Computed values

| Crystal | Symmetry | Case | Functional | Result | experiment |
|---|---|---|---|---|---|
| K₃HBr₂ | P-3m1 | - | r²SCAN+rVV10 | theoretical band gap 4.00 eV | - |
| potassium borohydride (KBH₄) | P6₃mc | - | r2SCAN meta-GGA | ρ_calc 1.10 g/cm3; ΔE vs. competing phases 13 meV per atom; cohesion energy 3.17 eV per atom | KBH4 (cubic, Fm-3m): density 1178 kg/m³, or 1.178 g/cm³ (298 K) |
| silver (Ag) | - | - | r2SCAN meta-GGA | intrinsic resistivity at 300 K 1.8 micro-ohm cm | resistivity 1.61 μΩ cm (fcc, 298 K) |
| CaSnN₂ | R-3m | - | HSE06 hybrid DFT | theoretical smallest direct band-gap energy E_g,dir 2.96 eV; ρ_calc 5.99 g/cm3; ΔE vs. competing phases -19 meV per atom | band gap 2.3 eV (UV-vis diffuse reflectance) |
| gallium phosphide (GaP) | - | -1.6% biaxial strain in the (001) plane | PET-OMAD-S (machine-learned potential) | strain-induced change in total energy 4.111 meV per atom; mean in-plane stress (negative in compression) -2.057 GPa | - |
| LiMg₂TcN₄ | Pna2₁ | - | r2SCAN meta-GGA | volume 12.4 Å³ per atom | - |
| NaInSe₂ | R-3m | +2.4% uniaxial strain along [1-100], other dimensions held | DFT (PBEsol) | lowest optical-branch frequency at the BZ center (negative for an imaginary mode) 88.03 cm-1 | - |
| MgAlSi | P4/nmm | - | PBE+D3(BJ) | formation energy -0.04 eV per atom | - |
| K2BrCl | P4/mmm | - | r²SCAN+D3(BJ) | m_e* 0.42 m_e | - |
| K₂Na₄O₃ | P-3m1 | - | r²SCAN+rVV10 | magnetic moment 0.00 μB per atom | - |
| Li₈Sn | R-3 | - | r2SCAN meta-GGA | ρ_calc 1.72 g/cm3; cohesion energy 1.95 eV per atom; DOS(E_F) 0.27 per eV per atom | - |
| Li₈VO₆ | R-3 | - | r2SCAN meta-GGA | formation energy -2.17 eV per atom | - |
| CsLaSe2 | R-3m | - | r²SCAN+rVV10 | ρ_calc 4.99 g/cm3; ΔE vs. competing phases -126 meV per atom; cohesion energy 4.70 eV per atom | - |
| Sr₂Ir₂In | C2/c | - | r2SCAN meta-GGA | ρ_calc 9.01 g/cm3; cohesion energy 4.49 eV per atom; DOS(E_F) 0.54 per eV per atom | - |
| LiCuSb2S4 | P21/m | - | r²SCAN+rVV10 | theoretical band gap 1.17 eV | - |
| ScV2B4C | R-3m | - | PET-MAD, harmonic (on a structure that the potential relaxed and DFT didn't) | frequency of the softest zone-centre optic mode with a machine-learning interatomic potential (negative when imaginary) 198 cm-1; ML-potential frequency of the top Gamma-point phonon excluding the LO shift 815 cm-1; lowest cell-doubling zone-boundary phonon frequency (MLIP, imaginary modes shown as negative) 110 cm-1; most negative phonon frequency (MLIP, 0 if no imaginary modes) 0 cm-1; maximum phonon frequency (machine-learning potential) 817 cm-1; average phonon frequency from a machine-learning interatomic potential 470 cm-1 | - |
| MnVO₃ | Cc | - | r²SCAN+U | ρ_calc 4.92 g/cm3 | - |
| La₃Sb | Pm-3m | - | DFT (PBE) | formation energy -0.62 eV per atom | - |
| MgHfBi | P4/nmm | - | PBEsol with the coupling to phonons | electronic specific heat coefficient γ 1.89 mJ/(mol K²) | - |
| CsTaS3 | Cmc21 | - | r²SCAN+rVV10 | ρ_calc 4.89 g/cm3; ΔE vs. competing phases -47 meV per atom; cohesion energy 5.04 eV per atom | - |
| GaAlSb2 | R3m | - | revPBE | theoretical smallest direct gap 0.216 eV | - |
| Mg₃PtAu₂In₃ | P-62m | - | DFT (PBE) | magnetic moment 0.00 μB per atom | - |
| NaBi₃S₅ | C2/m | - | DFT (PBE) | magnetic moment 0.00 μB per atom | - |
| Ag₂SbTeO₇ | Imma | neutral V(O) | r2SCAN meta-GGA | vacancy-induced Δμ_tot -1.98 μ_B | - |
| BiScO3 | R3c | - | DFT (PBEsol) | ρ_calc 7.419 g/cm3; mean NN distance 2.106 Å; lattice parameter along the a axis 5.718 Å; cell parameter along the c axis 14.32 Å; average distance d_avg from Sc to the 6 nearest atoms 2.117 Å | - |
| Ca₃Sc₂Ti₃O₁₂ | Ia-3d | - | r2SCAN meta-GGA | high-frequency dielectric constant ε_∞ 3.93; frequency of the lowest Γ-point optical mode 107 cm-1; wavenumber of the highest vibrational mode at the Brillouin zone center with TO–LO splitting 851 cm-1; mean polar phonon frequency 235 cm-1 | - |
| RhPS | P213 | - | DFT (PBE) | ρ_calc 6.00 g/cm3; ΔE vs. competing phases -172 meV per atom; cohesion energy 4.83 eV per atom | RhPS (pyrite type): density 6.14 g/cm³ (298 K, X-ray density) |
| AgMoO₂(AsO₄) | Pna2₁ | - | r²SCAN with independent particles and HSE06's gap, at long wavelengths | static birefringence Δn (IPA) 0.197; index of refraction n(λ → ∞) at the independent-particle level 2.08 | - |
| LiTlO₂ | R-3m | - | r²SCAN+rVV10 | ρ_calc 8.62 g/cm3; ΔE vs. competing phases 32 meV per atom; cohesion energy 3.70 eV per atom | - |
| Hf₄Ni₇Sn₆ | Im-3m | - | DFT (PBE) | theoretical band gap 0.00 eV | - |
| Rb₂PbBr₆ | I4/m | - | r²SCAN+rVV10 | formation energy -1.25 eV per atom | - |
| wurtzite InN | P63mc | (10-10) surface, 15.5 Å film | rSCAN | valence band maximum below the vacuum level 5.40 eV | - |